Calculated properties

When CaMn(HAsO4)2·2H2O (#2) is calculated with r2SCAN+SOC, the magneto-crystalline anisotropy energy density K_MCA is 0.016 MJ/m³ and the magneto-crystalline anisotropy energy E_MCA is 0.021 meV per magnetic atom.
We ran r2SCAN+U on Cu2Fe3Sn(PO4)6 (#1) and found that its tin electric field gradient (Vzz) is 2.75 ×10²¹ V/m² and its Sn quadrupolar asymmetry parameter ηQ is 0.93.
We ran r2SCAN meta-GGA on Ta2V4Co3C3 (#15) and found that its density of states at the Fermi level is 0.53 per eV per atom.
We ran PBEsol+SOC on Y2CuAuAl6 (P4mm) and found that its ρa(300 K) is 14 μΩ·cm and its ρc(300 K) is 33 μΩ·cm.
We ran HSE06 hybrid DFT on B on Si's site next to B on Si's site in HfSiO4 (I41/amd) (remark: the host may rearrange around B_Si–B_Si(+1); a lower state of B_Si–B_Si(+1) may be missing) and found that its binding energy Eb (energy released on pairing) for (B_Si-B_Si)^• from B_Si^× + B_Si^• is 1.76 eV.
We ran r2SCAN+rVV10 on In9SnTe6 (#87) and found that its lightness (L*) is 83, its CIE 1976 a* coordinate is 0.00, its b* is 2 and its CIELAB chroma is 2.
We ran BEEF-vdW on gallium arsenide and found that its cell length a is 5.787 Å. In the lab, it shows a = 5.653 Å (zincblende, table headed low temperature).
We ran HSE06 hybrid DFT on an interstitial H atom next to an interstitial H atom in rutile titanium dioxide (#136) (remark: sensitive to the host's soft mode) and found that its metastable E(2+/+) - E_VBM is 3.18 eV, its metastable E_CBM - E(2+/+) is 0.21 eV, its metastable E(+/0) - E_VBM is 3.13 eV and its metastable E_CBM - E(+/0) is 0.26 eV.
When Mg4VS5 (#87) is calculated with r2SCAN+rVV10, the bulk modulus K is 85 GPa.
When CaRh4Zn8 (I4/mmm) is calculated with r2SCAN meta-GGA, the elastic modulus c11 is 217 GPa, the elastic modulus c12 is 50.0 GPa, the elastic modulus c13 is 79.1 GPa, the elastic modulus c33 is 233 GPa, the elastic modulus c44 is 56.1 GPa and the elastic modulus c66 is 23.2 GPa.
We ran r2SCAN+rVV10 on MgUI6 (#162) and found that its E_f is -1.10 eV/atom.
When Na2Ag3F8 (P-1) is calculated with r2SCAN meta-GGA, the net spin moment is 0.00 Bohr magnetons per atom.
We ran r2SCAN+rVV10 with HSE06 band edges on a Te-site vacancy in Cu2Al2Te3S (#5) (2a position with (x, y, z) = (0, 0.73, 0)) (remark: further charges may be stable) and found that its ZPL energy for hole capture by the -1 charge state is 1.15 eV, its Franck-Condon shift dFC for capture of a hole by a center of charge -1 is 0.15 eV, its peak emission energy Eem for hole capture at charge -1 (if radiative) is 1.00 eV and its spectral width of the emission at T = 300 K (h⁺ capture, initial q = -1) is 0.22 eV.
We ran r2SCAN meta-GGA on K2Ca(SeO3)2 (R-3m) and found that its Se–O nearest-neighbor distance is 1.70 Å, its Ca–O nearest-neighbor distance is 2.35 Å and its K–O nearest-neighbor distance is 2.83 Å.
We ran HSE06 hybrid DFT on a Cl substitutional on S in Dy2OS2 (#14) (Wyckoff position 4e at (0.18, 0.63, 0.58)) (remark: 4f levels left out) and found that its E(+/0) - E_VBM is 3.45 eV and its E_CBM - E(+/0) is 0.09 eV.
When La12Co2Ir5 (#12) is calculated with r2SCAN meta-GGA, the average Bader volume per La atom is 26.4 Å3, the average Bader volume per Co atom is 23.2 Å3 and the average Bader volume per Ir atom is 37.4 Å3.
We ran SOGGA on Al4NP2Sb (P-4m2) (+1.6% biaxial strain in the (110) plane) (remark: without LO-TO splitting) and found that its highest Γ-point phonon frequency is 466 cm-1.
We ran HSE06 hybrid DFT on C26H48N2O4 (#2) and found that its calculated band gap is 4.77 eV.
When Ag2SnCl6 (#148) is calculated with r2SCAN+rVV10 (remark: without LO-TO splitting), the highest Γ-point phonon frequency is 297 cm-1.
We ran r2SCAN+rVV10 on (In2O3)0.481(ZnO)0.519 glass (remark: a learned potential made the glass) and found that its mass density ρm is 6.551 g/cm³, its elastic modulus is 99.627 GPa, its average coordination number of the cations is 5.143, its average bond distance is 2.111 Å and its formation energy is -1.699 eV/atom.
When cubic antiperovskite Ca3GeO (Pm-3m) (at 2 GPa) is calculated with r2SCAN meta-GGA, the cell length a is 4.659 Å, the mass per unit volume is 3.429 g/cm³, the average nearest-neighbour interatomic distance is 2.523 Å, the shortest O–neighbor distance in the first coordination shell is 2.330 Å, the longest center-to-vertex distance in the O coordination polyhedron is 2.330 Å and the change in cell volume is -2.858 %. In the lab, Ca3GeO (Pm-3m) at ambient pressure shows a = 4.728 Å (diffraction).
We ran r2SCAN shifted to the HSE06 gap on KTl2In3F12 (#166) and found that its photon energy at which the direct absorption coefficient reaches 1 μm⁻¹ is 5.29 eV, its calculated onset–gap separation (E_onset − E_gap) is 0.15 eV, its photon energy at which the direct absorption coefficient reaches 10 μm⁻¹ is 5.56 eV, its direct absorption coefficient at 589 nm is 0.00 per μm and its photovoltaic efficiency limit of a 0.5 μm film from direct optical transitions is 0.0 %.
When K2AgSb (Cmcm) is calculated with r2SCAN+rVV10, the electron density-of-states effective mass is 0.51 m_0, the effective DOS Nc (T = 300 K) is 9.2e+18 cm⁻³, the spacing of the two lowest CBs is 0.22 eV, the effective mass of holes is 2.0 m_0, the hole density-of-states effective mass is 1.9 m_0 and the effective density of states in the valence band at 300 K is 6.7e+19 cm⁻³.
When Cs3LaPu2Se6 (#12) is calculated with r2SCAN+rVV10, the net spin moment is 0.00 Bohr magnetons per atom.
When MgGaAlS4 (#82) is calculated with r2SCAN meta-GGA, the modulus of rigidity is 24 GPa and the Young's modulus E is 61 GPa.
When Sc2Ni3Ga (#194) is calculated with r2SCAN meta-GGA, the atomic volume is 14.1 Å³ per atom.
We ran HSE06 hybrid DFT on C26H18Br4CuN4O2 (#2) and found that its calculated minimum vertical gap between the valence and conduction bands is 1.81 eV.
When LiMnFeO4 (#74) is calculated with r2SCAN+U, the cV(298 K) is 0.696 J/g·K.
We ran SevenNet-0 (machine-learned potential) on TaTiCo2 (#47) (ordered, space group P4/mmm) and found that its relative energy vs. Pmmm ordering is 8.816 meV per atom.
When Cs2KTlCl6 (Fm-3m) is calculated with r2SCAN+rVV10, the energy above the hull (EAH) is 13 meV per atom, the cohesive energy is 3.11 eV/atom, the mass per unit volume is 3.62 g/cm³ and the formation energy with SOC is -1.827 eV/atom.
We ran r2SCAN meta-GGA on MoReO6 (#123) and found that its atomic volume is 13.4 Å³ per atom.
When a Zn-site vacancy in ZnAu2F8 (#14) (growth conditions giving the lowest defect formation energy) is calculated with r2SCAN with HSE06 band edges (remark: further charges may be stable), the defect formation energy E^f for a mid-gap Fermi level is 1.74 eV.